| Formula | Symmetry | Case | Method | Remark | Result | observed |
|---|---|---|---|---|---|---|
| WTeSe | P-6m2 | - | r²SCAN shifted to the HSE06 gap + spin-orbit coupling | - | long-wavelength index of refraction 3.71; electronic contribution to the dielectric constant 13.8; n(589 nm) 4.24; long-wavelength birefringence 0.774; refractive-index anisotropy at 589 nm 0.914; energy at which direct absorption first reaches 1 per micrometre 1.31 eV | - |
| rhombohedral magnesium chromium titanium sulfide Mg2CrTi3S8 | R-3m | - | DFT (r2SCAN) | - | absolute value of the nuclear quadrupole coupling constant of chromium 2.90 MHz; highest nuclear quadrupole resonance frequency of chromium 1.45 MHz; electric field gradient (EFG) V_zz at titanium nuclei -4.17 ×10²¹ V/m²; EFG asymmetry (Ti) 0.55; absolute value of the nuclear quadrupole coupling constant of titanium 24.9 MHz; highest nuclear quadrupole resonance frequency of titanium 5.18 MHz | - |
| tetragonal CaYMg2 intermetallic | P4/mmm | - | DFT (r2SCAN) | - | ε_2^inter(3 eV) 9.1; ε_2^inter(5 eV) 3.5 | - |
| orthorhombic La3SiN4F | Pnma | - | DFT (r2SCAN) | - | NN Si–N separation 1.73 Å; NN La–N separation 2.39 Å; NN La–F separation 2.64 Å | - |
| rhombohedral Ba2CuO2Br | R-3m | holes | HSE06 + spin-orbit coupling | The holes are so heavy that they may hop rather than move in bands, which the calculation assumes | Seebeck coefficient S at T = 600 K and doping concentration 1e+18 cm⁻³ 858 μV K⁻¹; Seebeck coefficient S at T = 600 K and doping concentration 1e+19 cm⁻³ 660 μV K⁻¹; Seebeck coefficient S at T = 600 K and doping concentration 1e+20 cm⁻³ 461 μV K⁻¹; Seebeck coefficient S at T = 600 K and doping concentration 1e+21 cm⁻³ 261 μV K⁻¹ | - |
| rhombohedral yttrium lutetium aluminum oxide YLuAl2O6 | R-3 | - | DFT (LDA) | - | computed lowest direct band-gap energy E_dir 4.409 eV | - |
| monoclinic tin vanadium oxide SnV2O5 | Cc | - | r²SCAN+U+rVV10 | - | magnetic moment per atom 0.00 Bohr magnetons per atom | - |
| trigonal barium manganese tungsten oxide BaMnWO6 | P312 | +1% uniaxial strain along [11-20] | DFT (r2SCAN) | - | lowest zone-center optical phonon frequency (negative if imaginary) 66.89 1/cm | - |
| TaTi2SiC4 | P3m1 | -4.5% biaxial strain in the (10-10) plane, other dimensions held | AM05 | - | mean density of states in a window of roughly ±0.2 eV centred on E_F 0.268 states/eV per atom | - |
| monoclinic La7Pt5 intermetallic | C2/m | - | DFT (r2SCAN) | - | NN La–Pt separation 2.93 Å | - |
| cubic perovskite SrFeO3 | Pm-3m | - | M06-SX | - | computed E_g 0.00 eV | SrFeO3 (Pm-3m): band gap = 0.0 eV (film, ellipsometry) |
| Cr2AlC MAX phase | - | - | DFT (PBE) | - | C33 355 GPa; C44 129 GPa; C66 139 GPa | - |
| rhombohedral francium barium zinc fluoride Fr2BaZn3F12 | R-3m | - | DFT (r2SCAN) | - | electric field gradient (EFG) V_zz at francium nuclei -10.9 ×10²¹ V/m²; EFG asymmetry (Fr) 0.00; electric field gradient (EFG) V_zz at barium nuclei 8.37 ×10²¹ V/m²; EFG asymmetry (Ba) 0.00; absolute value of the nuclear quadrupole coupling constant of barium 47.8 MHz; highest nuclear quadrupole resonance frequency of barium 23.9 MHz | - |
| InIrF6 | R-3 | - | DFT (LDA) | - | average electron effective mass 0.59 m_e | - |
| MgGa2GeN4 | I-42m | - | hybrid DFT (HSE06) | - | electronic contribution to the dielectric constant 4.89; RI 2.21; n_max − n_min 0.028; reflectance in the transparent region below the gap 0.142; electronic polarizability 12.4 Å³ per formula unit | - |
| ThBe13 | Fm-3c | - | DFT (r2SCAN) | - | computed E_g 0.00 eV | band gap = 0 eV (a metal, no gap) |